First-principles data

r²SCAN run on MgCa2Sr5 (Pbam) finished: volume = 48 Å³ per atom
r2SCAN+rVV10 run on Sr6SeS5 (C2/m) finished: volume = 28 Å³ per atom
BEEF-vdW run on Ba2Ag3Ga (Pmm2) finished: volume = 31 Å³ per atom
r²SCAN run on Ag4Ce3Ge4 (Immm) finished: volume = 22 Å³ per atom
MACE-MPA-0 (machine-learned potential) run on Pd4PtNiMg6 (I4/mmm), -1.6% uniaxial deformation along [001] (remark: doubtful: it relaxed to a cell whose proportions differ from the given one's by over 8%) finished: volume = 16 Å³ per atom
r2SCAN+rVV10 run on NaBiSnB12C7N12H16 (P1) finished: volume = 10 Å³ per atom
r²SCAN run on Cu3BiS4 (I-42m) finished: volume = 20 Å³ per atom
r²SCAN run on Sc2N (P6_3mc) finished: volume = 16 Å³ per atom
PET-MAD-S 1.6 (machine-learned potential) run on Sr2NH (P-3m1) finished: volume = 20 Å³ per atom
r²SCAN run on BaKP (F-43m), -2.4% biaxial strain parallel to (110) finished: volume = 36 Å³ per atom
GGA-PBEsol run on Ru5MnSi4 (P4/mmm) (remark: not the ground state) finished: volume = 12 Å³ per atom
r²SCAN run on OsAcSrO6 (P-31c) finished: volume = 16 Å³ per atom
vdW-DF3-opt1 run on MgZnIn2F6 (Fm-3m) finished: volume = 14 Å³ per atom
HSE run on Zn2NiMn (I4/mmm), pressure: 3 GPa (remark: doubtful: it relaxed to a cell whose proportions differ from the given one's by over 8%) finished: volume = 13 Å³ per atom
r²SCAN run on K2NHS2O7 (P2_1/c) finished: volume = 15 Å³ per atom; vs experiment: volume = 14.99 Å³/atom (diffraction)
r²SCAN run on B1 CdO, -1.6% biaxial strain parallel to (001) finished: volume = 13 Å³ per atom; vs experiment: unstrained CdO (Fm-3m): volume = 12.94 Å³/atom (diffraction)